Formula	Symmetry	Case	Method	Remark	Result	expt.
2H-MoS2	P63/mmc	-	r2SCAN+rVV10	-	enthalpy of formation -0.99 eV/atom	formation enthalpy = -275.31 kJ/mol, or -0.95112 eV/atom (298 K)
Ta3NbW4	Cmmm	-	DFT (PBEsol)	-	min. optical phonon freq. at Γ (imag. as negative) 136.2 cm⁻¹; electron-phonon interaction constant lambda 0.359; electron mean free path at room temperature 13.58 nm	-
monoclinic Ga6NP3As2	Pm	neutral vacant As site (Va_As) (site 1 of 2), 24 atoms per supercell	SCAN	doubtful	net magnetic moment of the simulation cell (spin only) 0.073 μB; largest on-site spin moment 0.008 μB	-
trigonal CeTlLiBr6	P-31c	-	r2SCAN+rVV10	-	m_h* (ab plane) 1.1 m0; hole effective mass along c 0.71 m0	-
tetragonal Ni5Pt2Fe7	P4/mmm	-	PET-OMat-S (machine-learned potential)	-	bulk modulus 160 GPa	-
film of crystalline ScTiN2 on a-ZrO2, with 2 O/nm² at the interface	-	-	r2SCAN meta-GGA	a learned potential made the glass	electrode work function (WF) after interface cleavage 4.441 eV; W_sep (unrelaxed) 3.878 J/m2	-
tetragonal TaSiC2	P-4m2	-	vdW-DF2	without LO-TO splitting	highest phonon wavenumber at q = 0 (without LO–TO splitting) 660 cm⁻¹	-
Fr3Lu(PO4)2	P-3m1	Mg on Lu's site	r2SCAN with HSE06 band edges	further charges may be stable	zero-phonon line (ZPL) for electron capture at q = 0 4.41 eV; relaxation energy for electron capture in charge state 0 1.38 eV; ⟨ħω⟩ (e⁻ capture, initial q = 0) 70 meV; classical CC-diagram barrier to nonradiative electron trapping by a defect of charge 0 1.68 eV; peak photon energy emitted if electron capture by the 0 charge state is radiative 3.04 eV; emission FWHM at room temperature for electron capture in charge state 0 0.78 eV	-
tetragonal TaYAs	I4/mmm	+0.75% biaxial strain parallel to (001)	r2SCAN+SOC	-	electronic density of states near the Fermi level (within about 0.2 eV) 0.586 states/eV per atom; strain energy E_s 1.925 meV atom⁻¹; half-trace of the in-plane stress tensor (compression negative) 1.992 GPa	-
cubic Ag3NaSiSe4	P-43m	-	HISS	-	computed lowest direct band-gap energy E_dir 1.941 eV	-
monoclinic ZnSb2F8	C2/m	-	r2SCAN+rVV10	-	magnitude of the Sb quadrupole coupling constant 392 MHz; highest ν_NQR(Sb) 117 MHz	-
Fm-3m Al(111) on R-3m Sb2Te3(0001)	-	-	r2SCAN+rVV10	this method failed a lab check: work of separation	ideal work of separation (W_sep) 0.526 J/m2	-
C8H14O12Zn	P-1	-	r2SCAN+rVV10	-	hole mass 14° off the a-axis 7.3 m0; effective hole mass along a direction tilted 19° from the normal to the a–b plane 19 m0	-
Y4CuC2S	P-6m2	-	r2SCAN meta-GGA	-	plasma energy 2.05 eV; RMS Fermi velocity 3.41 ×10⁵ m/s; resistivity–mean free path product (ρλ) 39.8 ×10⁻¹⁶ Ω m²; minimum unscreened plasma frequency 1.30 eV; largest intraband plasma frequency 2.34 eV; electrical resistivity times electron mean free path (ρ·λ) for transport along the best axis 30.8 ×10⁻¹⁶ Ω m²	-
tetragonal AlY2LaN	P4/mmm	-	r2SCAN meta-GGA	-	visible light transmittance of a 10 nm film 26 %; spectral extent of optical hyperbolicity 0.00 eV; average interband contribution to Im(ε) in the 800–2500 nm range 14	-
tetragonal Cu4PdNi	P4/mmm	-	r2SCAN meta-GGA	-	V/N 11.8 A^3/atom	-
triclinic ordered Ga0.5Al1.5O3	P-1	Si substitutional on Al (Si_Al), 2i, frac. coords. 0.2 0.7 0.18, growth conditions minimizing the defect's E_form	r2SCAN with HSE06 band edges	further charges may be stable	E_form (E_F at midgap) -0.12 eV	-
orthorhombic VYO4	Cmcm	Y interstitial (Y_i)	r2SCAN with HSE06 band edges	further charges may be stable	zero-phonon line for hole capture in charge state +2 3.18 eV; reorganisation energy λ for hole capture by a centre of charge +2 1.24 eV; average phonon energy for hole capture in charge state +2 73 meV; HR factor S, lower limit (h⁺ capture, charge state +2) 17.1; peak emission energy E_em for hole capture at charge +2 (if radiative) 1.94 eV	-
LiN3·H2O	P63/mcm	holes	r2SCAN with spin–orbit coupling	-	maximum PF/τ at room temperature 5.8 ×10¹⁰ W/(m K² s); maximum PF/τ at 600 K 10 ×10¹⁰ W/(m K² s); maximum PF/τ at 900 K 14 ×10¹⁰ W/(m K² s)	-
tetragonal Zn7AgSr2	P-4m2	(001) surface, Sr termination above Zn and AgZn	r2SCAN meta-GGA	-	work function Φ 2.25 eV	-
hexagonal PtSr	P63/mmc	-	r2SCAN+rVV10	-	enthalpy of formation -0.85 eV/atom	-
monoclinic C12H12Br2N4O3	P21	-	r2SCAN+rVV10	-	electron effective mass along b 27 m0	-
1L-PtTeSe/1L-Sb2Te3	-	-	r2SCAN+rVV10	-	interlayer adhesion energy 16.32 meV/Å^2; vertical distance between the layers 3.372 Å; interface dipole energy 0.222 eV	-
monoclinic TiNiBi2O6	P21/c	-	r2SCAN+U shifted to the HSE06 gap	-	zero-frequency electronic refractive index 2.54; high-frequency dielectric constant 6.45; refractive index at a wavelength of 589 nm 2.67; long-wavelength refractive-index anisotropy 0.039; birefringence at a wavelength of 589 nm 0.046; Abbe number 16	-
KMgH9C2O10	P-1	-	r2SCAN meta-GGA	-	⟨q_Bader⟩(K) 0.90 e; ⟨q_Bader⟩(Mg) 1.78 e; ⟨q_Bader⟩(H) 0.64 e; ⟨q_Bader⟩(C) 2.36 e; ⟨q_Bader⟩(O) -1.31 e	-
zinc-blende CdTe	F-43m	(110) surface	r2SCAN+rVV10	-	surface electron affinity (semilocal DFT) 4.33 eV; surface ionization energy (IE) calculated with a semilocal XC functional 5.50 eV	surface ionisation energy = 5.78 eV ((110) face); CdTe (cubic, F-43m): surface electron affinity = 4.28 eV
tetragonal VTaO5	P4/n	electrons as charge carriers	r2SCAN with spin–orbit coupling	-	900 K Seebeck coefficient when doped to 1e+18 carriers per cubic centimeter -709 μV K⁻¹; 900 K Seebeck coefficient when doped to 1e+19 carriers per cubic centimeter -511 μV K⁻¹; 900 K Seebeck coefficient when doped to 1e+20 carriers per cubic centimeter -314 μV K⁻¹; 900 K Seebeck coefficient when doped to 1e+21 carriers per cubic centimeter -127 μV K⁻¹	-
rhombohedral RbAsF6	R-3m	-	r2SCAN meta-GGA	-	V/N 15.8 A^3/atom	-
triclinic C32H40N2S2	P-1	-	r2SCAN+rVV10	-	computed minimum vertical gap between the valence and conduction bands 1.88 eV	-
triclinic Cu2BaSiSeS3	P1	at T = 300 K	r2SCAN meta-GGA	-	phonon frequency below which 50% of the heat is carried 36 cm⁻¹; phonon frequency below which 90% of the heat is carried 113 cm⁻¹	-
trigonal TaTiInO6	P-31c	-	r2SCAN meta-GGA	-	formation energy relative to the convex hull 41 meV atom⁻¹; cohesion energy 6.39 eV/atom; crystal density 6.97 g/cc; formation energy per atom including spin-orbit coupling -2.820 eV/atom	-
Ca2Au4InAl3	P-4m2	-	r2SCAN meta-GGA	-	reflectivity at 450 nm 66 %; reflectivity at 550 nm 71 %; reflectivity at 633 nm 67 %; reflectivity at 650 nm 68 %	-